Computed values

With r2SCAN+rVV10, we obtain for LiLaTe₂ (P2₁/c) a ΔHf of -1.60 eV per atom.

Calculations on SbAl₃As₄ (P4̄3m) with hybrid DFT (HSE06) yield a theoretical electronic band gap of 0.00 eV.

With DFT (r2SCAN), we obtain for C15 LaRu₂ (remark: the magnetic order is undecided) a maximum magnetic moment on an individual atom of 0.18 Bohr magnetons, a Js of 0.06 T, a magnitude of the spin polarization at the Fermi level of 43 % and an energy of the lowest non-ferromagnetic order relative to the ferromagnetic state of 2 meV per magnetic atom.

Calculations on RaSiCl6 (R-3m) with DFT (r2SCAN) yield a volume per atom of 25.7 Å³/atom.

With hybrid DFT (HSE06), we obtain for 3C-silicon carbide (-1% uniaxial strain along [001]) a theoretical lowest direct bandgap of 5.760 eV. In the lab, unstrained SiC (cubic, F-43m) shows a smallest direct gap of 6.0 eV (300 K).

With PET-OMAD-S (machine-learned potential), we obtain for Si substituting for As (site 2 of 4) in GaAl5As6 (Pmm2) (1 in 12) a ΔE_sub of 1.54 eV.

Calculations on Mo₂CSi (P6̄m2) with DFT-PBEsol yield a frequency of the lowest Γ-point optical mode (negative values denote imaginary frequencies) of 190.9 cm⁻¹, an e-ph resistivity at 300 K (I ∥ ab) of 25.78 μΩ-cm, a phonon-induced electrical resistivity in the c direction at 300 K of 15.05 μΩ-cm, an electron-phonon coupling strength λ of 0.330 and an electronic MFP λe (T = 300 K) of 7.383 nm.

Calculations on BaPbH₆ (R3̄m) with DFT-PBEsol yield an isotropic shear modulus μ (Hill approximation) of 11.99 GPa, a polycrystalline Young's modulus (Hill) of 32.22 GPa, an elastic constant C11 of 66.90 GPa, an elastic constant C12 of 16.55 GPa, an elastic constant C13 of 6.94 GPa and an elastic constant C33 of 120.4 GPa.

Calculations on DyPtAuIn (F4̄3m) with DFT-PBE yield a volume per atom of 20.6 Å³/atom.

With DFT-PBEsol, we obtain for B2 PdCu (Pm-3m) (at 20 GPa) an a-axis lattice constant of 2.877 Å, a mass density of 11.85 g cm⁻³, a mean nearest-neighbour (NN) spacing of 2.492 Å, a minimum first-shell distance around Cu of 2.492 Å, a distance from Cu to its farthest first-shell neighbor of 2.492 Å and a relative volume change of -8.264 %. When PdCu (CsCl type, Pm-3m) at ambient pressure is measured, a = 2.956 Å.

With DFT-PBEsol, we obtain for MgPd2Cd2 (I4/mmm) (wavelength: 633, thickness: 10) a smallest principal plasma frequency ħω_p of 6.88 eV, an intermediate-to-maximum principal plasma frequency ratio of 0.95, a reflectivity R(λ = 633 nm) of 67 %, a −Re(ε)/Im(ε) at a wavelength of 633 nm of 1.18, a L* of 80 and a redness (a*) of 5.

Calculations on RbInSn₂ (P2₁2₁2₁) with DFT (r2SCAN) yield a theoretical electronic band gap of 0.46 eV.

Calculations on Os₂CuSnSb₄ (I4̄2m) with DFT (r2SCAN) yield a ΔHf of 0.54 eV per atom.

With DFT (r2SCAN), we obtain for Y₃Ir₂ (R3̄) a magnetic moment of 0.00 μB per atom.

With r2SCAN+rVV10, we obtain for CsPd₃Bi₂ (P3̄m1) a volume per atom of 26.9 Å³/atom.

Calculations on B1 calcium telluride with hybrid DFT (HSE06) yield a theoretical electronic band gap of 2.25 eV. In experiments on it, the optical gap is 4.1 eV.

With r2SCAN+rVV10, we obtain for Sr₂CdAs₂ (Cmc2₁) a volume per atom of 28.5 Å³/atom. In experiments on it, the volume is 28.52 Å³/atom (150 K, diffraction).

Calculations on Zr₄InC₃ (R3̄m) with DFT-PBEsol yield an electron-phonon resistivity at 300 K along the direction of highest conductivity of 16.81 μΩ-cm, a ratio of the largest to the smallest principal resistivity of 1.86, a resistivity due to phonon scattering at 77 K, calculated with Ziman's formula of 2.25 μΩ-cm, a phonon-limited (1/ρ)(dρ/dT) at T = 300 K of 0.43 % per K, an electron mean free time in the Drude model at 300 K of 24.1 fs and a ħω_p (PBEsol) of 3.19 eV.

Calculations on GaBNP (P3m1) (+1.2% biaxial strain in the (0001) plane) with TPSS yield a direction-averaged hole mass mh (harmonic mean) of 0.384 m_e, a ΔE vs. the undeformed cell of 3.899 meV per atom and a mean in-plane stress (negative in compression) of 4.667 GPa.

Calculations on Li₂BaCdAs₂ (P2₁/c) with the Wannier-Mott model (on r2SCAN's masses and permittivity) yield an exciton Bohr radius (Wannier-Mott model) of 30.2 Å and an exciton binding energy Eb (Wannier–Mott model) of 0.024 eV.

Calculations on Cs2IBrF2 (I4mm) with hybrid DFT (HSE06) yield a theoretical electronic band gap of 3.21 eV.

With DFT (r2SCAN), we obtain for double perovskite Ba₂LuSbO₆ an orientation-averaged dn/dp of 0.12 10⁻³ per GPa, a maximum stress-optic coefficient of 2.48 per TPa, a highest AO figure of merit for longitudinal acoustic waves of 0.16 10⁻¹⁵ s³/kg and a maximum Brillouin figure of merit n⁷p²/(ρv) of 9.5 10⁻⁹ m² s/kg.

With r2SCAN+rVV10, we obtain for Cs2ZrSnTe4 (P2/c) a mass density of 5.42 g cm⁻³, a formation energy with respect to competing phases of 9 meV per atom and a cohesive energy per atom of 3.64 eV per atom.

With DFT (r2SCAN), we obtain for NbSb (Cmcm) a maximum magnetic moment on an individual atom of 1.02 Bohr magnetons, a Js of 0.00 T, a magnitude of the spin polarization at the Fermi level of 0.0 % and an energy of the lowest non-ferromagnetic order relative to the ferromagnetic state of -87 meV per magnetic atom.

Calculations on VCO₃ (R3̄c) with r2SCAN+U yield a maximum magnetic moment on an individual atom of 2.30 Bohr magnetons, a Js of 0.71 T and an energy of the lowest non-ferromagnetic order relative to the ferromagnetic state of 0.8 meV per magnetic atom.

Calculations on HfRuN (P3m1) with PW91 yield a volume per atom of 13.6 Å³/atom.

Calculations on BaAu2Se2 (Fmmm) with r2SCAN+rVV10 yield a mass density of 8.78 g cm⁻³ and a cohesive energy per atom of 4.00 eV per atom.

With DFT-PBEsol, we obtain for hcp Zn (P63/mmc) (-1.2% biaxial strain in the (0001) plane) an a-axis lattice constant of 2.602 Å, a c-axis lattice parameter of 4.699 Å, a mass density of 7.880 g cm⁻³, a mean nearest-neighbour (NN) spacing of 2.602 Å, a minimum first-shell distance around Zn of 2.602 Å and a distance from Zn to its farthest first-shell neighbor of 2.789 Å. Measurements on unstrained Zn (P63/mmc) find a = 2.66, c = 4.93 Å and a density of 7130 kg/m³ (293 K).

Calculations on CdSiSe2S (C2221) with DD-r2SCANH with spin-orbit coupling yield a theoretical electronic band gap of 3.75 eV.

Calculations on K₂LiPb₆ (P3̄m1) with PBEsol with the coupling to phonons yield an electronic heat capacity coefficient γel of 11.28 mJ/(mol K²).

Calculations on B₂TaNbO₈ (I4̄m2) with DFT-PBEsol yield a ΔHf of -2.75 eV per atom.

With DFT (r2SCAN), we obtain for MgNiIn2 (Cmcm) a ΔHf of -0.18 eV per atom.